Simulation summary

Compound, Symmetry, System, Method, Mean atomic volume [Å^3/atom], measured
Cu2CdSn0.333Ge0.667Se4, I-42m, random mixed crystal, r²SCAN, 23.6, -
Zn2SSe, Cmc21, -, PET-OMat-S (machine-learned potential), 21.9, -
γ-MgH2, Pbcn, +0.8% uniaxial strain along [010], r²SCAN, 9.8, unstrained MgH2 (P42/mnm): volume 10.27 Å³/atom (diffraction)
trigonal ordered In0.25Ga0.5Al0.25P, P3m1, -, r²SCAN, 21.6, -
413 MAX phase Ti4AlN3, -, -, GGA-PBEsol, 11.1, volume 11.33 Å³/atom (diffraction)
monoclinic Pd5Sn, C2/m, -, HSE, 15.6, -
Eu3Au, Pnma, -, r²SCAN, 34.4, -
CdZn3Se4, R3m, -, HSE, 24.5, -
Zn2MnWN4, I-42m, -, r²SCAN, 12.4, -
hexagonal ordered Si0.5Sn0.5, P63mc, -, HSE, 27.1, -
RbHf2N3, I4/mmm, -, r²SCAN, 15.6, -
HfVO4, C2/m, -, r2SCAN+U, 13.0, -
tetragonal ZnBeSi2N4, I-4, -, r2SCANh, 9.2, -
monoclinic ordered ZrTa0.5Nb0.5Se2Te2, C2/m, -, r2SCAN+D3(BJ), 26.1, -
trigonal V3Mo2Cr4, P-3m1, under an applied pressure of 20 GPa, MACE-MPA-0 (machine-learned potential), 12.3, -
triclinic C18H24N2O4, P-1, -, rVV10, 8.5, "volume 9.02 Å³/atom (93 K, diffraction)"
rhombohedral ordered In0.5Ga0.5Se, R-3m, -, PET-OMAD-S (machine-learned potential), 22.5, -
monoclinic Sn7Se2Te5, C2/m, -, MACE-MPA-0 (machine-learned potential), 31.2, -
rhombohedral Cs2LiErBr6, R-3m, -, r2SCAN+rVV10, 32.9, -
Ta2N, P-31m, -, r²SCAN, 13.3, -
tetragonal La2ScPd4Sn3, P-4m2, -, r²SCAN, 22.8, -
rhombohedral ordered Ga0.75Al0.25N, R3m, -, GGA-PBEsol, 11.2, -
Ta2MoPd, Fm-3m, -, r²SCAN, 16.6, -
orthorhombic NdMoO4Cl, Pbam, -, r²SCAN, 18.6, -
monoclinic W2RuSi3, P21, -, r²SCAN, 14.0, -
LiBiS2, R-3m, -1.5% biaxial strain in the (0001) plane, r²SCAN, 21.0, -
monoclinic ZnN2F2, C2/m, under an applied pressure of 1 GPa, PBEsol+D3, 12.7, -
monoclinic BeHgZn3S3Te2, Cm, -, optPBE-vdW, 23.8, -
monoclinic Ni7Pd3, C2/m, -, r²SCAN, 12.0, -
K2Sn2Si2O7, P-3m1, -, r²SCAN, 15.6, -
rhombohedral BaSr2Lu4O9, R3, -, r²SCAN, 15.5, -
rhombohedral CsLaSeTe, R3m, -, r²SCAN, 40.0, -